Simulation summary

Task: estimate the DFT-r2SCAN result for Ta₂MoCo (P4/mmm, no. 123).
Answer: E_above_hull 30 meV/atom, cohesive energy of the solid 6.74 eV per atom, density of states at the Fermi level 0.54 per eV per atom, Sommerfeld constant without mass enhancement 5.08 mJ/(mol K²), crystal density 13.73 g cm⁻³ and energy of formation including the spin-orbit interaction -0.180 eV per atom

Q: What does DFT-r2SCAN give for Ba₂Au₅Ga₄ (Fmmm, no. 69)?
A: The E_above_hull is 64 meV/atom, the cohesive energy of the solid is 3.50 eV per atom, the density of states at the Fermi level is 0.43 per eV per atom, the Sommerfeld constant without mass enhancement is 11.1 mJ/(mol K²), the crystal density is 9.98 g cm⁻³ and the energy of formation including the spin-orbit interaction is -0.553 eV per atom.

Task: estimate the DFT-r2SCAN result for Nb₁₄SnSb (Cmmm, no. 65).
Answer: E_above_hull 58 meV/atom, cohesive energy of the solid 6.08 eV per atom, density of states at the Fermi level 0.86 per eV per atom, Sommerfeld constant without mass enhancement 32.3 mJ/(mol K²), crystal density 8.70 g cm⁻³ and energy of formation including the spin-orbit interaction -0.091 eV per atom

Task: estimate the DFT-r2SCAN result for Y₂NiPtBi₂ (Pm, no. 6).
Answer: E_above_hull 11 meV/atom, cohesive energy of the solid 4.81 eV per atom, density of states at the Fermi level 0.004 per eV per atom, Sommerfeld constant without mass enhancement 0.06 mJ/(mol K²), crystal density 9.87 g cm⁻³ and energy of formation including the spin-orbit interaction -0.900 eV per atom

Task: estimate the DFT-r2SCAN result for LaNi₂Ga₅ (Immm, no. 71).
Answer: E_above_hull 7 meV/atom, cohesive energy of the solid 4.00 eV per atom, density of states at the Fermi level 0.32 per eV per atom, Sommerfeld constant without mass enhancement 6.08 mJ/(mol K²) and crystal density 7.47 g cm⁻³

Q: What does DFT-r2SCAN give for Fe2P-type Mn₂P?
A: The E_above_hull is 13 meV/atom, the cohesive energy of the solid is 3.82 eV per atom, the density of states at the Fermi level is 0.48 per eV per atom, the Sommerfeld constant without mass enhancement is 3.39 mJ/(mol K²) and the crystal density is 6.26 g cm⁻³.
Experiment gives it a Sommerfeld coefficient of 23.7 mJ/(mol K²) (by adiabatic calorimetry) and a density of 6.32 g/cm³ (Fe2P type).

Task: estimate the DFT-r2SCAN result for CaY₃Rh₄ (P4/mmm, no. 123).
Answer: E_above_hull 5 meV/atom, cohesive energy of the solid 5.28 eV per atom, density of states at the Fermi level 0.38 per eV per atom, Sommerfeld constant without mass enhancement 7.20 mJ/(mol K²) and crystal density 7.54 g cm⁻³

Task: estimate the DFT-r2SCAN result for YScMgAl (F-43m, no. 216).
Answer: E_above_hull 15 meV/atom, cohesive energy of the solid 3.66 eV per atom, density of states at the Fermi level 0.59 per eV per atom, Sommerfeld constant without mass enhancement 5.60 mJ/(mol K²) and crystal density 3.36 g cm⁻³

Task: estimate the DFT-r2SCAN result for LuMo₆S₈ (R-3, no. 148).
Answer: E_above_hull 0.0 meV/atom, cohesive energy of the solid 5.15 eV per atom, density of states at the Fermi level 0.36 per eV per atom, Sommerfeld constant without mass enhancement 12.8 mJ/(mol K²) and crystal density 6.20 g cm⁻³

Q: What does r²SCAN+rVV10 give for Ca₃GaP (Pnma, no. 62)?
A: The E_above_hull is 86 meV/atom, the cohesive energy of the solid is 3.47 eV per atom, the density of states at the Fermi level is 0.31 per eV per atom, the Sommerfeld constant without mass enhancement is 3.65 mJ/(mol K²) and the crystal density is 2.69 g cm⁻³.

Q: What does DFT-r2SCAN give for ScAg₂Zn₁₀ (Fmmm, no. 69)?
A: The E_above_hull is 61 meV/atom, the cohesive energy of the solid is 1.99 eV per atom, the density of states at the Fermi level is 0.39 per eV per atom, the Sommerfeld constant without mass enhancement is 11.8 mJ/(mol K²) and the crystal density is 7.51 g cm⁻³.

Task: estimate the r²SCAN+rVV10 result for NiCoSe4 (C2/m).
Answer: E_above_hull 14 meV/atom, cohesive energy of the solid 3.79 eV per atom, density of states at the Fermi level 0.34 per eV per atom, Sommerfeld constant without mass enhancement 4.86 mJ/(mol K²) and crystal density 6.71 g cm⁻³

Task: estimate the DFT-r2SCAN result for Ca₃AgGa₃Si₂ (P-62m, no. 189).
Answer: E_above_hull 78 meV/atom, cohesive energy of the solid 3.47 eV per atom, density of states at the Fermi level 0.18 per eV per atom, Sommerfeld constant without mass enhancement 3.69 mJ/(mol K²) and crystal density 4.44 g cm⁻³

Q: What does r²SCAN+rVV10 give for K₂TlCeSe₄ (P2/m, no. 10)?
A: The E_above_hull is 61 meV/atom, the cohesive energy of the solid is 3.78 eV per atom, the density of states at the Fermi level is 0.77 per eV per atom, the Sommerfeld constant without mass enhancement is 14.56 mJ/(mol K²), the crystal density is 5.13 g cm⁻³ and the energy of formation including the spin-orbit interaction is -1.348 eV per atom.

Task: estimate the r²SCAN+U result for MnIrAsO6 (P-31c).
Answer: E_above_hull 78 meV/atom, density of states at the Fermi level 0.17 per eV per atom, Sommerfeld constant without mass enhancement 3.60 mJ/(mol K²), crystal density 7.19 g cm⁻³ and energy of formation including the spin-orbit interaction -1.409 eV per atom

Task: estimate the DFT-r2SCAN result for CoPt12Sn3 (P4/mmm).
Answer: E_above_hull 11 meV/atom, cohesive energy of the solid 5.48 eV per atom, density of states at the Fermi level 0.48 per eV per atom, Sommerfeld constant without mass enhancement 18.1 mJ/(mol K²), crystal density 18.02 g cm⁻³ and energy of formation including the spin-orbit interaction -0.282 eV per atom